With r²SCAN shifted to the HSE06 gap, we obtain for CuAuSe4 (P21/m) a static index of refraction (electronic only) of 3.83, an ε_∞ of 14.7, a n(589 nm) of 4.39, a long-wavelength Δn of 0.563, a Δn(589 nm) of 1.581 and a direct absorption edge (α = 1 μm⁻¹) of 1.24 eV.
With r²SCAN, we obtain for the (10-10) surface plane of Ca3IrIn3Sn2 (P-62m) (Ca-terminated, with Sn beneath) a surface energy per unit area of 0.78 J/m².
With r²SCAN, we obtain for PtIn7GeO8 (F-43m) a germanium 4s occupation number per atom of 0.6, an occupied Ge 4s band center relative to the Fermi level of -10.07 eV, a germanium 4p occupation number per atom of 1.0, an occupied Ge 4p band center relative to the Fermi level of -7.04 eV, an oxygen 2p occupation number per atom of 4.9 and an occupied O 2p band center relative to the Fermi level of -5.59 eV.
Calculations on NdCrO3 (Pnma) (at 600 K) with r²SCAN+U yield a cubic-to-harmonic force ratio in percent at classical thermal displacements of 19, a percentage share of four-phonon interactions in the scattering of heat-conducting phonons of 8 and a percentage contribution of tunneling to thermal conductivity of 12.
With r²SCAN+rVV10, we obtain for RbBiCdSe3 (P21/m) a magnitude of the Bi quadrupole coupling constant of 155 MHz, a highest pure quadrupole resonance frequency of bismuth of 25.9 MHz, a V_zz(Cd) of 3.62 ×10²¹ V/m² and a η of the EFG at Cd of 0.92.
With r²SCAN, we obtain for Mg2HfZrRh4 (P4/mmm) a V_zz(Hf) of -0.62 ×10²¹ V/m², a η of the EFG at Hf of 0.00, a magnitude of the Hf quadrupole coupling constant of 50.9 MHz, a highest pure quadrupole resonance frequency of hafnium of 10.9 MHz, a V_zz(Rh) of -0.39 ×10²¹ V/m² and a η of the EFG at Rh of 0.51.
With r²SCAN+U, we obtain for Cs3Rb2PuO6 (C2/m) a ⟨q_Bader⟩(Cs) of 0.82 e, a ⟨q_Bader⟩(Rb) of 0.84 e, a ⟨q_Bader⟩(Pu) of 2.70 e and a ⟨q_Bader⟩(O) of -1.14 e.
With r²SCAN, we obtain for La6Pd2Au (Immm) a ⟨V_Bader⟩(La) of 29.0 Å^3, a ⟨V_Bader⟩(Pd) of 28.3 Å^3 and a ⟨V_Bader⟩(Au) of 38.9 Å^3.
With r²SCAN+rVV10, we obtain for Sr2AgP (R-3m) a ΔE_hull of 147 meV atom⁻¹, a cohesive energy (E_coh) of 3.40 eV per atom and a volumetric mass density of 4.04 g/cm^3.
Experiment gives KBiSe2 (R-3m) a band gap of 1.09 eV (powder, diffuse reflectance). With r²SCANh, we obtain for α-NaFeO2-type KBiSe2 (on the r2SCAN+rVV10 structure) a calculated bandgap of 1.92 eV.
With r²SCAN+rVV10, we obtain for C22H32N2O5 (P1) a calculated direct gap E_g^dir of 4.52 eV.
Calculations on ScCoPdIn (F-43m) with r²SCAN yield a perceptual lightness L* of 76, a color coordinate a* of -4, a color parameter b* of 10 and a C* (CIELAB color) of 11.
Calculations on chalcopyrite AgGaSe2 with AMSET without the carriers' screening of phonons (r²SCAN's bands fitted to HSE06's, with spin-orbit coupling) yield a relative contribution of polar optical phonons to hole scattering in the pure crystal at 600 K of 93 %, a p-type power factor anisotropy at 600 K (AMSET, best-axis peak over worst-axis value at the same doping) of 1.1, a p-type PF_max (AMSET, best axis, 600 K) of 9.4 μW/(cm K²), an AMSET-predicted p-type electrical conductivity at a carrier density of 10¹⁹ cm⁻³ and T = 600 K of 20 S/cm and an AMSET carrier mobility at a p-type doping level of 10¹⁹ cm⁻³ and T = 600 K of 13 cm2/V·s.
In experiments on unstrained In2O3 (Ia-3), the electronic permittivity is 3.95. In experiments on unstrained In2O3 (cubic, Ia-3), the refractive index is 2.093 (at 589 nm). Calculations on In2O3 (R-3) (+0.75% shear strain between [11-20] and [1-100]) with r²SCAN+D4 yield an average high-frequency dielectric constant of 4.252 and a long-wavelength refractive index n_∞ averaged over polarisation directions of 2.062.
With r²SCAN+SOC, we obtain for p-type carriers in HgGa4As4S (R3m) (remark: The undoped crystal's own electrons and holes change the coefficient by 10 μV/K or more up to 10¹⁸ per cm³ at 900 K, and the second set's often at heavier doping and lower temperature too. Those values hang on the gap, and on giving electrons and holes the same relaxation time. r2SCAN usually makes a gap too narrow. HSE06 gives these bands a gap of 1.01 eV) a Seebeck coefficient S at T = 600 K and doping concentration 1e+18 cm⁻³ of 500 uV/K, a Seebeck coefficient S at T = 600 K and doping concentration 1e+19 cm⁻³ of 313 uV/K, a Seebeck coefficient S at T = 600 K and doping concentration 1e+20 cm⁻³ of 159 uV/K and a Seebeck coefficient S at T = 600 K and doping concentration 1e+21 cm⁻³ of 71 uV/K.
Calculations on Sc3Pt3Al2 (P63/mcm) with r²SCAN yield a DOS at E_F with SOC of 0.62 per eV per atom and an atomization energy per atom with SOC of 5.49 eV per atom.
Calculations on Cs2ZnTiO4 (P21) with r²SCAN yield a formation enthalpy of -2.37 eV per atom.
With r²SCAN+rVV10 and r²SCAN, we obtain for PbBi4Te7 (P-3m1) an electron polaron coupling constant α of 0.371, an electron polaron binding energy of 5.4 meV, a m*_pol (electron) of 0.18 m_0, a valence-band Fröhlich constant of 0.375, an E_b (hole polaron) of 5.4 meV and a hole polaron effective mass of 0.19 m_0.
With r²SCAN with HSE06 band edges, we obtain for As on Sb's site in Ti2Pd2AlSb (I-42d) (in the growth that favours it most) an E_f(q = 0, E_F = E_VBM) of 1.40 eV.
Calculations on cubic perovskite CsCaF3 (Pm-3m) with r²SCAN yield a net magnetization of 0.00 μB/atom.
With r²SCAN, we obtain for the hydrogen interstitial paired with a nitrogen-for-oxygen substitution in monoclinic HfO2 (P21/c) (remark: the host may rearrange around N_O–H_i(+6); N_O–H_i(+6) may not be converged; N_O(+5) may not be converged) a binding energy for N_O[+5] + H_i[+1] ⇌ (N_O–H_i)[+6] (> 0 is attractive) of -0.80 eV.
With r²SCAN, we obtain for Zr3GeN2 (P63/mmc) a ⟨q_Bader⟩(Zr) of 1.69 e, a ⟨q_Bader⟩(Ge) of -1.17 e and a ⟨q_Bader⟩(N) of -1.95 e.
With HSE06, we obtain for the (1 1 0) surface plane of TaCuZn2 (P4/mmm) (7.9 Å film) a mean density of states in a window of roughly ±0.2 eV centred on E_F of 0.279 states/eV per atom.
Calculations on HgPdIr2O6 (Cmmm) with r²SCAN yield a ⟨q_Bader⟩(Hg) of 0.96 e, a ⟨q_Bader⟩(Pd) of 0.96 e, a ⟨q_Bader⟩(Ir) of 1.83 e and a ⟨q_Bader⟩(O) of -0.93 e.
Calculations on NbRuSi (Pnma) with r²SCAN yield a density of states at the Fermi energy of 0.69 per eV per atom.
Calculations on a palladium-for-platinum substitution in L12 MnPt3 (1 in 24) with PBEsol yield an a of 3.871 Å, an average of the 12 shortest interatomic distances from the doping site of 2.736 Å and a change in cell volume per atom of -0.108 %.
With r²SCAN and r²SCAN+rVV10, we obtain for KLaSiSe4 (P21) a largest component of the Pockels tensor of 2.07 pm/V, a maximum electro-optic figure of merit n³r of 22.7 pm/V and a largest n³r divided by the dielectric constant along the field of 1.69 pm/V.
With r²SCAN, we obtain for Ba2NbO4 (I4/mmm) a K_0 of 122 GPa.
Calculations on BaTl2 (Imma) with r²SCAN yield a mean density of states in a window of roughly ±0.2 eV centred on E_F of 0.276 states/eV per atom.
Calculations on CdPb2ZnO4 (Imm2) with HSE06 (remark: doubtful: it relaxed to a cell whose proportions differ from the given one's by over 8%) yield a calculated bandgap of 2.73 eV.
With r²SCAN+rVV10, we obtain for Ca3GeSe4 (Pmm2) a maximum phonon frequency of 257 1/cm, a maximum ω_LO(Γ) of 256 1/cm, a DOS-weighted average phonon frequency ω_av of 143 1/cm, a Debye characteristic temperature from the first moment of the phonon spectrum of 275 K, a largest gap in the phonon spectrum of 0 1/cm and an energy of zero-point lattice vibrations of 26.6 meV atom⁻¹.
With r²SCAN+rVV10 shifted to the HSE06 gap, we obtain for TlSmSiSe4 (P21/m) (remark: 4f levels left out) a calculated offset of the absorption onset above the band gap of 0.52 eV, a direct absorption edge (α = 10 μm⁻¹) of 3.59 eV, an absorption coefficient at 589 nm from direct transitions of 0.00 per μm and a limiting efficiency of a 0.5-micrometre-thick solar cell based on the direct absorption spectrum of 4.7 %.